First-principles data

Compound, Space group, Case, experiment, Theory, Remark, Result
Cu₆SnWSe₄S₄, Imm2, -, -, optB88-vdW, doubtful: the gap is so narrow that the bands may be crossed or inverted, calculated smallest direct gap 0.142 eV
LiNbO2, P63/mmc, +1.6% biaxial strain in the (11-20) plane, -, DFT (PBEsol), -, calculated smallest direct gap 1.508 eV
scandium iodide, R3̄, "+3% biaxial strain in the (0001) plane, other dimensions held", -, DD-RSH-CAM, -, calculated smallest direct gap 4.330 eV
SrAl2S2Se2, Cccm, -, -, HSE12, -, calculated smallest direct gap 4.737 eV
CaMgSbCl, R3̄m, -, -, HSE06+D3, -, calculated smallest direct gap 2.669 eV
C₄H₁₀N₂S₄, P2₁/c, +1.5% shear strain between [010] and [001], -, DD-RSH-CAM, -, calculated smallest direct gap 2.842 eV
Mg₃Ga₂O₆, R3m, -, -, DFT (r2SCAN), -, calculated smallest direct gap 3.353 eV
LuAuSTe, R-3m, -, -, HISS, -, calculated smallest direct gap 0.884 eV
ferroelectric orthorhombic zirconia, -, +2.4% shear strain between [001] and [010], "unstrained ZrO2 (monoclinic, P21/c): smallest direct gap = 5.3 eV (electron energy loss spectroscopy)", hybrid DFT (HSE06), -, calculated smallest direct gap 5.627 eV
AgIn3Sb2Te2, P-4m2, "+3% biaxial strain in the (001) plane, other dimensions held", -, HISS+SOC, -, calculated smallest direct gap 0.309 eV; elastic strain energy 18.13 meV per atom; mean biaxial stress (tension positive) 2.689 GPa
RaAs₂O₆, P3̄1m, -, -, hybrid DFT (HSE06), -, calculated smallest direct gap 5.581 eV
KAu₂P, I4̄2d, +0.75% biaxial strain in the (001) plane, -, DFT-LDA, -, calculated smallest direct gap 0.901 eV